DFT results

| Compound | Space group | Case | Functional | Remark | Calculated band gap [eV] | observed |
|---|---|---|---|---|---|---|
| AgAuCu3In | No. 156 | - | r2SCAN-L | - | 0.00 | - |
| Sr2LaWO6 | C2/m | +1% biaxial strain in the (001) plane, other dimensions held | r2SCAN | - | 0.00 | - |
| BaMn4F11 | P21 | - | HSE06 | - | 1.51 | - |
| DyScS3 | Pnma | - | r2SCANh | 4f levels left out | 2.73 | - |
| Ag | No. 229 | at 10 GPa | HSE06 | - | 0.00 | Ag (Fm-3m) at ambient pressure: band gap 0 eV (a metal, no gap) |
| RbKC2 | No. 62 | - | HSE06 | - | 5.03 | - |
| Na2CuSbS3 | P21/c | - | HSE06 | - | 2.13 | band gap 1.8 eV (monoclinic Na2CuSbS3 type, powder, diffuse reflectance spectroscopy) |
| monoclinic PdSe2 | - | - | HSE06 | - | 0.70 | PdSe2 (layered pentagonal, Pbca): band gap 0.5 eV (optical transmission and reflection) |
| Tl2ZrCl5F | No. 107 | - | HSE06 | - | 4.32 | - |
| YIrZn4 | No. 216 | - | HSE06 | - | 0.99 | - |
| FeRu2Ir9 | No. 123 | - | r2SCAN | - | 0.00 | - |
| LiTlAl2Br8 | No. 147 | - | HSE06 | - | 5.52 | - |
| Na2YSbTe4 | P2/m | on the lattice of Na2LaSbTe4 | HSE06 | - | 1.32 | - |
| BaZr5N7 | No. 63 | - | HSE06 | - | 0.00 | - |
| Cd2P2O7 | No. 2 | - | HSE06 | - | 4.70 | - |
| Zn4SnS5 | No. 166 | - | r2SCAN | - | 0.00 | - |